Simulation summary

r2SCAN+rVV10 predicts that C14H13N3O6 [P21] has an energy above hull (E_hull) of 377 meV atom⁻¹, a cohesive energy of 4.92 eV per atom and a mass per unit volume of 1.53 g/cm3. r2SCAN+rVV10 predicts that BiAu2Te [R-3m] has an Im ε_inter at ħω = 3 eV of 9.9 and an Im ε_inter at ħω = 5 eV of 3.9. HSE06 predicts that NaZn2AlTe4 [I-42m] has a theoretical E_g (direct) of 2.102 eV, a hole conductivity effective mass (directional harmonic mean) of 0.362 m_0, a polycrystalline shear modulus in the Voigt-Reuss-Hill approximation of 13.89 GPa, a VRH-averaged elastic modulus E of 37.16 GPa, a second-order elastic constant C11 of 52.81 GPa and a second-order elastic constant C12 of 30.35 GPa. HSE06 predicts that Ca2MgAuN [P4/mmm] has a theoretical band gap E_g of 0.00 eV. r2SCAN+rVV10 predicts that NaCl-type tin(II) selenide has a bulk modulus of 56 GPa. Experiment gives SnSe (Pnma) a bulk modulus of 31 GPa (isothermal). r2SCAN gives PuScSe2 [R-3m] an electric field gradient (EFG) V_zz at scandium nuclei of -0.18 ×10²¹ V/m², a Sc quadrupolar asymmetry parameter η_Q of 0.00, an absolute value of eQV_zz/h at the scandium nucleus of 0.978 MHz, a highest-frequency Sc NQR line of 0.210 MHz, an electric field gradient (EFG) V_zz at selenium nuclei of 0.60 ×10²¹ V/m² and a Se quadrupolar asymmetry parameter η_Q of 0.00. HSE06 predicts that the H_N defect in a-SiN1.333 (average over sites, Fermi level at the valence band maximum, referenced to the H2 and N2 molecules) (remark: this method failed its lab check in oxides; a learned potential made the glass; a lower structure may be missing) has a formation energy of the +2 charge state of 0.59 eV, a formation energy of the +1 charge state of 2.55 eV and a formation energy of the 0 charge state of 3.45 eV. r2SCAN predicts that In12GeBi3 [P4/mmm] has an Im ε_inter at ħω = 0.5 eV of 140, an Im ε_inter at ħω = 0.75 eV of 84, an Im ε_inter at ħω = 1 eV of 67, an Im ε_inter at ħω = 1.25 eV of 48, an Im ε_inter at ħω = 1.5 eV of 36 and an Im ε_inter at ħω = 2 eV of 22. r2SCAN, at 300 K with vibrations gives Al2GeTe [I-42d] a r2SCAN volume at 300 K including vibrational effects of 26.97 Å^3/atom. r2SCAN+rVV10 shifted to the HSE06 gap predicts that LiMnPa2Se6 [R3] has a theoretical absorption edge offset above E_g of 0.01 eV, a threshold energy for direct absorption of 10 per micrometer of 2.08 eV, an optical absorption coefficient for vertical transitions at a wavelength of 589 nm of 11 per μm and an ideal solar cell efficiency for a 0.5 μm thick absorber with direct absorption only of 19.4 %. PET-MAD-S 1.6 (machine-learned potential) predicts that TaTiSb [I4/mmm] has a formation energy per atom of -0.37 eV per atom. B3LYP gives CaMnS2O8 [C2/m] a lowest ω_opt(Γ) (< 0 if imaginary) of 59.58 cm⁻¹. r2SCAN gives ScCdNi4 [F-43m] a volume of 13.2 Å^3/atom. r2SCAN gives InGd3 [Pm-3m] a formation energy per atom of -0.38 eV per atom. r2SCAN gives 9R-barium ruthenate [R-3m] (biaxial ε_∥ = -1%, (0001) plane) a volume of 13.6 Å^3/atom. Experiment gives unstrained BaRuO3 (R-3m) a volume of 13.78 Å³/atom (diffraction). HSE06 gives Ruddlesden-Popper distrontium iridium tetroxide a largest sphere-integrated Ir moment magnitude of 0.49 Bohr magnetons and a largest sphere-integrated O moment magnitude of 0.11 Bohr magnetons. Experimentally, it has an ordered moment of 0.208 μB (for Ir, at 4 K, by neutron diffraction, on a single crystal). r2SCAN+rVV10 predicts that In2CoCuSe5 [P-1] has a volume of 23.4 Å^3/atom. PBEsol predicts that InSn3Ni4 [Cm] has a mass per unit volume of 8.711 g/cm3, a mean nearest-neighbour distance of 2.541 Å, an a of 7.862 Å, a cell parameter along the b axis of 10.04 Å, a unit cell dimension c of 3.925 Å and a β (conventional cell) of 119.7 deg. r2SCAN predicts that Zn2Cu3Sr2 [C2/m] has a mean Bader charge on strontium atoms of 1.26 e, a mean Bader charge on copper atoms of -0.59 e and a mean Bader charge on zinc atoms of -0.38 e. HSE06 with spin–orbit coupling predicts that CB electrons in AlMgY3S7 [P63] has a S (300 K, doping 1e+18 cm⁻³) of -651 μV/K, a S (300 K, doping 1e+19 cm⁻³) of -454 μV/K, a S (300 K, doping 1e+20 cm⁻³) of -261 μV/K and a S (300 K, doping 1e+21 cm⁻³) of -86 μV/K. HSE06 predicts that MgPdPtZr [F-43m] has a lowest ω_opt(Γ) (< 0 if imaginary) of 77.54 cm⁻¹. LDA predicts that Rh8V [I4/mmm] has a density of states within about 0.2 eV of the Fermi energy of 1.112 states/eV per atom. rVV10 gives SnIrSe4 [C2/m] (biaxial ε_∥ = +1.6%, (100) plane) a lowest ω_opt(Γ) (< 0 if imaginary) of 58.57 cm⁻¹. r2SCAN predicts that MoLaN3 [R3c] (temperature: 300) has a lattice thermal conductivity along the c axis at 300 K (BTE, r2SCAN) of 4.85 W/(m K).